Calculated properties

SrMgNiGe2 (I-4m2) by DFT-r2SCAN => ΔE_f -0.43 eV atom⁻¹
Rb2SeCl4I2 (I4/mmm) by PET-OMat-S+D3(BJ) (machine-learned potential) => ΔE_f -1.29 eV atom⁻¹
Ba4Ge3O10 (I4/mmm) by MACE-MPA-0 (machine-learned potential) => ΔE_f -2.30 eV atom⁻¹
Ge5Si11 (Cm, monoclinic) by DFT-r2SCAN => ΔE_f 0.01 eV atom⁻¹
Y2Zr4Al3N3 (C2/c, monoclinic) by DFT-r2SCAN => ΔE_f -1.23 eV atom⁻¹
Mn5NiPd6 (Immm) by DFT-r2SCAN => ΔE_f -0.45 eV atom⁻¹
CoSbSe (P2_13, cubic) by DFT-r2SCAN => ΔE_f -0.27 eV atom⁻¹
molybdenum mononitride (MoN) (Pnma, orthorhombic) by DFT-r2SCAN => ΔE_f -0.52 eV atom⁻¹ [experiment: MoN (phase not stated): formation enthalpy = -70 kJ/mol]
PuIr4B4 (P4_2/n, tetragonal) by DFT-r2SCAN => ΔE_f -0.57 eV atom⁻¹
platinum digermanide (PtGe2) (Fm-3m, cubic) by DFT (LDA) => ΔE_f -0.35 eV atom⁻¹
Y5Ni2Te (I4/mcm, tetragonal) by DFT-r2SCAN => ΔE_f -0.58 eV atom⁻¹
BaCu2Sn (R-3m) by WC => ΔE_f -0.27 eV atom⁻¹
Mg3Pt2Au (P4/mmm, tetragonal) by DFT-r2SCAN => ΔE_f -0.80 eV atom⁻¹
O3-NaScO2 by DFT-r2SCAN => ΔE_f -3.11 eV atom⁻¹
In3GaSe2S2 (Pm), sheet, 1 layer by SevenNet-0+D3(BJ) (machine-learned potential) => ΔE_f -0.50 eV atom⁻¹
YGeBi (Cmcm, orthorhombic) by DFT-HSE06 => ΔE_f -0.68 eV atom⁻¹
CaMgPd2Ga2 (P-3m1) by WC (remark: doubtful: it includes the strain energy of another functional's geometry) => ΔE_f -0.69 eV atom⁻¹
cesium silver bismuth bromide double perovskite by vdW-DF3-opt2 => ΔE_f -1.15 eV atom⁻¹
Ca7Pt2Au2 (Imm2) by DFT-r2SCAN => ΔE_f -0.77 eV atom⁻¹
Ca3PdPt2 (Cmmm, orthorhombic) by DFT-r2SCAN => ΔE_f -0.85 eV atom⁻¹
B1 terbium monotelluride by r2SCAN+rVV10 => ΔE_f -1.57 eV atom⁻¹ [experiment: formation enthalpy = -340 kJ/mol, or -1.762 eV/atom (powder, 298 K, EMF of concentration cells)]
Ba2GeP2 (P2_1/c, monoclinic) by HSEsol => ΔE_f -0.99 eV atom⁻¹
Cd3Zn2Te5 (I-4m2, tetragonal) by DFT-r2SCAN => ΔE_f -0.55 eV atom⁻¹
Pt2PdSi (Cmcm, orthorhombic) by DFT-r2SCAN => ΔE_f -0.58 eV atom⁻¹
rubidium hexafluorophosphate (RbPF6) (C2/m, monoclinic) by RPA@r2SCAN (remark: doubtful: it includes the strain energy of another functional's geometry) => ΔE_f -2.90 eV atom⁻¹
wurtzite ZnSe (P63mc) by DFT (LDA) => ΔE_f -0.67 eV atom⁻¹ [experiment: ZnSe (F-43m): formation enthalpy = -164 kJ/mol (experimental value from handbooks)]
NbO(AsO4) (P4/n, tetragonal) by r2SCAN0 => ΔE_f -2.15 eV atom⁻¹
MgTi2Cu3 (P4/mmm, tetragonal) by DFT-PBEsol => ΔE_f -0.07 eV atom⁻¹
PtBr2 (P21/c) by DFT-PBEsol => ΔE_f -0.35 eV atom⁻¹ [experiment: PtBr2 (phase not stated): formation enthalpy = -82 kJ/mol (298 K)]
Ir4Rh2NiAl7 (C2/m) by SOGGA (remark: doubtful: it includes the strain energy of another functional's geometry) => ΔE_f -0.92 eV atom⁻¹
Lu15ScO24 (C2) by DFT-r2SCAN => ΔE_f -3.86 eV atom⁻¹
Li2CaThS4 (P2/m, monoclinic) by DFT-r2SCAN => ΔE_f -2.01 eV atom⁻¹